Computed values

We ran r2SCAN on ordered LuSe₀.₇₅S₀.₂₅ (space group #166) and found that its magnetic moment per atom is 0.00 μ_B/atom. When BaBe₂Si₂ (space group #139) is calculated with PBE, the D_calc is 3.98 g/cm³, the energy above the convex hull of competing phases is 116 meV atom⁻¹, the cohesion energy is 3.80 eV per atom and the density of states at the Fermi level is 0.19 per eV per atom. When CsAuF₆ (space group #148) is calculated with r2SCAN, the magnetic moment per atom is 0.00 μ_B/atom. When unstrained AgIn2 (CuAl2 type, I4/mcm) is measured, a = 6.883, c = 5.615 Å. When phi-AgIn₂ ((001)-plane biaxial strain: +0.5%) is calculated with PBEsol, the lattice parameter a is 6.861 Å, the lattice constant c is 5.579 Å, the D_calc is 8.535 g/cm³, the mean nearest-neighbour (NN) spacing is 2.895 Å, the minimum first-shell distance around Ag is 2.790 Å and the distance from silver to the furthest atom in its first coordination sphere is 2.947 Å. We ran r2SCAN on Li₃Ca₂ZnN₃ (space group #187) and found that its magnetic moment per atom is 0.00 μ_B/atom. When KTl₂Ag₃S₃ (space group #167) (gap: HSE06, wavelength: 2000, thickness: 500) is calculated with r2SCAN+rVV10 with independent particles and HSE06's gap, the independent-particle electronic dielectric constant is 8.21. When AgSrLuTe3 (space group Cmcm) is calculated with r2SCAN+rVV10, the shear modulus μ is 17 GPa and the Young's modulus E is 46 GPa. We ran PBEsol on Ti3ZrN4 (space group P-6m2) and found that its ΔH_f is -1.79 eV per atom. When Ca₂N (space group #166) ((0001)-plane biaxial strain: +1.5%) is calculated with revPBE (remark: without LO-TO splitting), the top zone-centre optical mode is 377 1/cm. Experimentally, unstrained AuIn2 (Fm-3m) has a resistivity of 6.3 μΩ cm (273 K) and a resistivity of 8 μΩ cm (295 K, quoted from Jan et al.). When AuIn₂ (space group #225) (-3% biaxial strain in (001), no Poisson relaxation) is calculated with PBEsol, the phonon-limited in-plane resistivity ρ_ab at 300 K is 6.014 μΩ·cm, the c-axis ρ_e-ph at 300 K is 5.702 μΩ·cm, the electron-phonon coupling parameter is 0.324 and the 300 K electron mean free path is 19.49 nm. When MgCu₂Ge (space group #225) is calculated with MS2, the ΔH_f is -0.04 eV per atom. When CsWF₆ (space group #2) is calculated with r2SCAN+U, the V/N is 18.1 Å³/atom. In experiments on CsF (Fm-3m) at ambient pressure, the band gap is 9.9 eV. When B1 CsF (under 2 GPa) is calculated with GW (G0W0 from PBE), the theoretical band-gap energy is 8.37 eV. As measured, ZnO (P63mc) has a volume of 11.90 Å³/atom (293 K, diffraction). We ran PET-OMAD-S (machine-learned potential) on ZnO and found that its V/N is 11.8 Å³/atom. We ran r2SCAN on PbThO₃ (space group #129) and found that its theoretical E_g (direct) is 2.89 eV. When SrRh2Si2 (space group I4/mmm) is calculated with phonons alone in r2SCAN, at 300 K, the r2SCAN electron mean free path at 300 K is 13.1 nm.